DFT results

Formula, Symmetry, Case, Method, Result, measured
monoclinic Ca2MgS3, Cc, in the Ca2MgSe3 lattice, hybrid DFT (HSE06), "calculated direct gap Eg,dir 4.012 eV", -
rhombohedral LaScN2, R3m, -, HSE03, "calculated direct gap Eg,dir 0.606 eV", -
monoclinic Sr2CaB2Se6, C2/m, -, hybrid DFT (HSE06), "calculated direct gap Eg,dir 2.470 eV; reciprocal of the direction-averaged inverse hole effective mass 0.564 m_0", -
alpha-vanadium pentoxide, -, ε_biax = +3% in the (100) plane, PBEsol0, "calculated direct gap Eg,dir 4.603 eV", "unstrained V2O5 (Pmmn): smallest direct gap 2.3 eV (powder, diffuse reflectance)"
orthorhombic SrN6, Fddd, -, SCAN+rVV10, "calculated direct gap Eg,dir 4.136 eV", -
cubic Li4HF3, Pm-3m, -, B1WC, "calculated direct gap Eg,dir 8.405 eV", -
rhombohedral lead metastannate (PbSnO3), R-3, "(11-20) slab, thickness t = 8.2 Å", HSE12s+SOC, "calculated direct gap Eg,dir 3.902 eV", "bulk PbSnO3 (Fd-3m): band gap 2.8 eV (powder, UV-vis diffuse reflectance)"
monoclinic Li2SrI4, C2/m, -, hybrid DFT (HSE06), "calculated direct gap Eg,dir 5.064 eV", -